Calculated properties

Q: What does r²SCAN give for Ge7Si9 (P1)?
A: The bulk modulus B is 86 GPa.

Q: What does GGA-PBEsol give for B2 NiAl?
A: The bulk modulus B is 173 GPa.
Experiment gives it a bulk modulus of 158 GPa.

Q: What does r²SCAN give for Ca3PdGe3 (Cmcm)?
A: The bulk modulus B is 63 GPa.

Q: What does r²SCAN give for Hf3SiC2 (P63/mmc)?
A: The bulk modulus B is 190 GPa.

Task: estimate the r2SCAN+U result for Ni3MoO4(TeO3)2 (P212121).
Answer: bulk modulus B 54 GPa

Task: estimate the PET-OMAD-S (machine-learned potential) result for ScTiN (P-6m2).
Answer: bulk modulus B 119 GPa

Q: What does r²SCAN give for Nb4W3Mo2 (P-3m1)?
A: The bulk modulus B is 243 GPa.

Task: estimate the r²SCAN result for LaNb4O6 (P4/mmm).
Answer: bulk modulus B 217 GPa